Calculated properties

Compound, Symmetry, System, Theory, Cell volume per atom [Å³ per atom], observed
triclinic BC20BrF14, P-1, -, r²SCAN+rVV10, 12, "volume 13.07 Å³/atom (173 K, diffraction)"
Ta1−xCrx (x = 0.25), Im-3m, random alloy, DFT-r2SCAN, 17, -
monoclinic Y3NiAu, C2/m, -, DFT-r2SCAN, 24, -
rhombohedral Lu2Se3, R-3c, -, DFT-HSE06, 27, -